Simulation summary

crystal	space group	system	functional	cell volume per atom [Å3/atom]	expt.
cubic NiO	-	-	r²SCAN+U	9.2	volume 9.11 Å³/atom (diffraction)
HfNiAl	P-62m	-	PET-OMat-S (machine-learned potential)	15.6	-
Cu2HgSiTe2S2	C2	-	r²SCAN	23.3	-
ordered Si0.5Ge0.5	P4122	-	B1WC	21.0	-
VNi7	Fm-3m	under biaxial strain of +1% in the (001) plane	GGA-PBEsol	10.6	-
r-BN	-	-	r²SCAN+rVV10	8.7	BN (F-43m): volume 5.91 Å³/atom (diffraction)
KAg3TiSe4	P-43m	-	PET-OMat-S (machine-learned potential)	29.7	-
GdRhTe	F-43m	-	r²SCAN+rVV10	23.0	-
Au6In5	C2/m	-	HSE	21.1	-
RbBa2V2F11	I4/mmm	-	r²SCAN+U	17.0	-
NaIn3F6	Fm-3m	-	r²SCAN	16.1	-
Sn3Zn3Se4Te2	P3m1	-	r²SCAN	32.1	-
Pb2O3	P21/c	-	MACE-MPA-0 (machine-learned potential)	16.4	volume 15.28 Å³/atom (diffraction)
Sc2Pd5Al	Pbam	-	r²SCAN	15.8	-
Mn4FeGe3	P-31m	-	r²SCAN	13.9	-
HfPdCu	I4mm	under biaxial strain of -1.5% in the (110) plane	HISS	15.7	-
Ti2InC MAX phase	-	-	r²SCAN	15.0	-
Hf3ZrS8	Pm	-	r²SCAN+D3(BJ)	22.7	-
In3AlSe6	R3	+0.75% biaxial strain in the (0001) plane	GGA-PBEsol	24.3	-
CaScPO	Pmma	-	r²SCANh	19.8	-
RbHg2O2	P-1	-	r²SCAN	22.7	-
Cu2OF2	Fddd	-	r²SCAN	14.6	-
Rb5AlO4	P21/c	-	r²SCAN	21.8	-
NaAg2PCl6	R3	-	SevenNet-0+D3(BJ) (machine-learned potential)	28.4	-